Simulation summary

Ba$_3$SrGe$_2$O$_8$ (Amm2, #38), +4.5% [100]/[010] shear strain by DFT-r2SCAN -> electron band mass 0.43 m_e
Cr/Si(111) Schottky contact by DFT-r2SCAN -> interface energy 0.82 J/m²
MgZn$_2$O$_3$ (Imm2, #44) by DFT-r2SCAN -> effective longitudinal optical phonon frequency 74 meV
BiMnS$_2$Br (C2/m, #12) by DFT-r2SCAN -> average Bader volume per Bi atom 23.0 Å³, average Bader volume per Mn atom 12.0 Å³, average Bader volume per S atom 25.9 Å³, average Bader volume per Br atom 31.9 Å³
Th$_3$P$_2$N$_2$ (R$\bar{3}$m, #166) by r2SCAN shifted to the HSE06 gap -> theoretical absorption threshold measured from the band-gap energy 0.38 eV, direct absorption onset at α = 10 μm⁻¹ 1.89 eV, α at 589 nm (direct transitions only) 21 per μm, photovoltaic efficiency limit of a 0.5 μm film from direct optical transitions 19.7 %
CdSn$_2$As$_2$ (R$\bar{3}$m, #166) by DFT (LDA) -> heat of formation -0.04 eV atom⁻¹
baddeleyite-type HfO$_2$, complex formed by a substitutional F impurity at the O site and a substitutional Ca impurity at the Hf site by PBE0 (remark: the host may rearrange around Ca_Hf–F_O(+1); the host may rearrange around Ca_Hf(0)) -> E$_{bind}$ for Ca$_\text{Hf}^{0}$ + F$_\text{O}^{+}$ -> (Ca$_\text{Hf}$-F$_\text{O}$)$^{+}$ (energy released on pairing) 0.47 eV
Ba$_2$CaIn$_2$P$_4$ (C2/m, #12) by r2SCAN+rVV10 -> theoretical band gap 0.76 eV
Sc$_2$MgPt$_4$Ga (R$\bar{3}$m, #166) by DFT-r2SCAN -> Ga 4p orbital occupancy per atom 2.5, centroid of the occupied Ga 4p PDOS (E$_F$ = 0) -4.03 eV
TaFe (Pm$\bar{3}$m, #221), substitutional vanadium impurity at the Ta site, 1 in every 16 substituted by DFT-r2SCAN (remark: doubtful) -> mean density of states in a window of roughly ±0.4 eV centred on E$_F$ 0.705 states/eV per atom, spin polarisation in the vicinity of the Fermi level 47.40 %, total spin moment m$_s$ of the cell 15.88 μ_B, max. atomic spin moment m$_s$ 1.702 μ_B
MoMnGaN (P$\bar{3}$m1, #164) by DFT-r2SCAN -> shear modulus 68.7 GPa, tensile modulus 180 GPa, Poisson's ratio σ 0.31, crystal density 7.99 g/cm³, bulk modulus of elasticity 160 GPa, universal elastic anisotropy (A$_U$) 0.36
Rb4SSe (P4/mmm) by DFT-r2SCAN (remark: without LO-TO splitting) -> highest-frequency Γ mode without LO–TO splitting 159 cm⁻¹
Na$_2$Y$_2$B$_2$TeO$_{10}$ (P2$_1$/c, #14) by DFT-HSE06 -> theoretical band gap 5.03 eV
Li2TlHgF8 (I-4m2) by r2SCAN + spin-orbit coupling -> Hg orbital magnetic moment (spin quantization axis along c) 0.242 μ_B, orbital magnetic moment of mercury with spins along [1 $\bar{1}$ 0] 0.090 μ_B
Ag$_3$TaBr$_2$Cl$_6$ (C2/m, #12) by r2SCAN+rVV10 -> distance to the convex hull 36 meV/atom, cohesive energy per atom 3.44 eV atom⁻¹, crystal density 4.77 g/cm³, DFT+SOC formation energy -1.045 eV atom⁻¹
VNi$_{14}$Al (P4/mmm, #123) by r2SCAN + spin-orbit coupling -> V orbital magnetic moment (spin quantization axis along c) -0.014 μ_B, V orbital moment for magnetization along the a axis -0.007 μ_B
BaGeTeO$_6$ (P312, #149), holes in the valence band by HSE06 + spin-orbit coupling -> thermopower at 900 K for a doping level of 1e+18 cm⁻³ 872 uV/K, thermopower at 900 K for a doping level of 1e+19 cm⁻³ 674 uV/K, thermopower at 900 K for a doping level of 1e+20 cm⁻³ 476 uV/K, thermopower at 900 K for a doping level of 1e+21 cm⁻³ 278 uV/K
LiB (P63/mmc) by DFT-r2SCAN (remark: without LO-TO splitting) -> highest-frequency Γ mode without LO–TO splitting 1393 cm⁻¹
Pd$_5$SnP (P4/mmm, #123) by time-dependent r2SCAN -> main EELS peak energy (TDDFT) 24.9 eV
AgHfF5 (Immm), holes by r2SCAN + spin-orbit coupling -> maximum PF/τ at 300 K 23 ×10¹⁰ W/(m K² s), maximum PF/τ at 600 K 26 ×10¹⁰ W/(m K² s), maximum PF/τ at 900 K 22 ×10¹⁰ W/(m K² s)
Li4SrBr6 (Cmcm) by DFT-r2SCAN -> heat of formation -1.91 eV atom⁻¹
RbTi$_2$(PO$_4$)$_3$ (R$\bar{3}$c, #167) by DFT-r2SCAN -> static k value 14.7
Bi$_2$CdGeO$_6$ (P2$_1$/c, #14) by DFT-r2SCAN -> Bi 6s orbital occupancy per atom 1.7, Bi 6s-band center vs. VBM (occupied states) -8.13 eV, Bi 6p orbital occupancy per atom 1.4, Bi 6p-band center vs. VBM (occupied states) -3.38 eV, Cd 4d orbital occupancy per atom 9.9, Cd 4d-band center vs. VBM (occupied states) -6.41 eV
Pnma BeAl$_2$O$_4$(101)/Pna2$_1$ MgSiN$_2$(010) by r2SCAN+rVV10 -> ideal work of separation 2.27 J/m², shortest interatomic distance across the interface 1.68 Å, interfacial dipole -0.173 eV
K$_5$NaBr$_6$ (C2/m, #12) by r2SCAN+rVV10 shifted to the HSE06 gap -> long-wavelength limit of the optical refractive index n$_∞$ 1.62, ion-clamped dielectric constant 2.64, refractive index n (λ = 589 nm) 1.65, long-wavelength birefringence 0.000, 589 nm birefringence 0.000, Abbe coefficient 38
KRuIO$_6$ (P312, #149) by DFT-HSE06 -> theoretical minimum direct band gap 1.95 eV
CrP$_3$O$_9$ (P$\bar{6}$c2, #188) by r2SCAN+U -> volume 13.6 A^3/atom; vs measured: CrP3O9 (Cc): volume 11.86 Å³/atom (293 K, diffraction)
CaO$_2$ (Pna2$_1$, #33), (210) slab, top layer O, then Ca by DFT-r2SCAN -> theoretical surface band gap 3.57 eV
C12H18BaN8O10 (C2) by r2SCAN+rVV10 -> B/G 2.64, longitudinal wave speed c$_L$ 4.42 km/s, v$_t$ 2.22 km/s, average sound velocity 2.49 km/s, T$_D$ 353 K, glass limit of κ$_{lat}$ 1.1 W/(m·K)
NiIr$_5$Ga$_4$ (P4/mmm, #123) by DFT-r2SCAN -> principal component of the electric field gradient at the nickel site -3.16 ×10²¹ V/m², Ni-site field-gradient asymmetry parameter 0.00, absolute value of eQV_zz/h at the nickel nucleus 12.4 MHz, highest ν$_{NQR}$(Ni) 6.19 MHz
EuReO$_4$ (Cmcm, #63) by DFT-r2SCAN -> plasma frequency 2.58 eV, r.m.s. Fermi speed 1.85 ×10⁵ m/s, product of resistivity and mean free path 25.3 ×10⁻¹⁶ Ω m², minimum unscreened plasma frequency 0.18 eV, max. plasma freq. 3.82 eV, figure of merit ρλ along the optimal transport axis 14.3 ×10⁻¹⁶ Ω m²
BaAg2TiS4 (I222), electrons by r2SCAN + spin-orbit coupling (remark: The undoped crystal's own electrons and holes change the coefficient by 10 μV/K or more up to 10¹⁸ per cm³ at 600 K and up to 10¹⁹ at 900 K, and the second set's often at heavier doping and lower temperature too. Those values, of which some even have their sign reversed, hang on the gap, and on giving electrons and holes the same relaxation time. r2SCAN usually makes a gap too narrow. HSE06 gives these bands a gap of 1.25 eV) -> thermopower at 300 K for a doping level of 1e+18 cm⁻³ -530 uV/K, thermopower at 300 K for a doping level of 1e+19 cm⁻³ -334 uV/K, thermopower at 300 K for a doping level of 1e+20 cm⁻³ -157 uV/K, thermopower at 300 K for a doping level of 1e+21 cm⁻³ -56 uV/K